Formula  Symmetry  Case  Method  Calculated energy gap [eV]  experimental value
cesium vanadium tungsten oxide CsV₂WO₈  P3̄m1  -  HSE06  0.00  -
delafossite CuScO₂  R3̄m  -  LDA  2.31  optical gap = 3.88 eV (3-layer polytype, powder, UV-vis absorption spectra)
SmScAs2  R-3m  -  TASK  0.00  -
Ru₃As₇P₅  P1  +1% uniaxial strain along [010]  TASK  1.02  -
Ba3NiSb2O9  P-3m1  -  HSE06  2.08  -
cesium lead thallium chloride CsPbTlCl₆  P312  -  HSE06  3.07  -
sodium tetrahydroaluminate  Cmcm  on the lattice of NaGaH4  GAM  5.02  -
ordered Cs₁.₅Na₀.₅MoS₄  P3̄m1  -  HSE06  2.45  -
intermetallic PtMn₇  P6̄m2  -  HSE06  0.00  -
tantalum chromium tungsten carbide Ta₃CrW₂C₃  P3m1  -  PBEsol+DMFT  0.00  -
BaSbO₃  C2/m  -  PBEsol  0.54  BaSbO3 (breathing-distorted cubic perovskite, Fm-3m): smallest direct gap = 2.54 eV (powder, 300 K, diffuse reflectance spectroscopy)
intermetallic Mg₄Ru₂CuAg  P4/mmm  3 + 3 superlattice  HSE06  0.00  -
SrH₂Br₄  I4̄2d  -  r2SCAN+rVV10  4.60  -
Y2Sc2Ge2O  I4/mmm  -  r2SCAN  0.00  -
intermetallic Fe₅CoRh₂  I4/mmm  -0.75% biaxial strain in the (001) plane  HSE06  0.00  -
copper plutonium bromide Cu₅PuBr₁₂  C2/m  -  r2SCAN+rVV10  0.00  -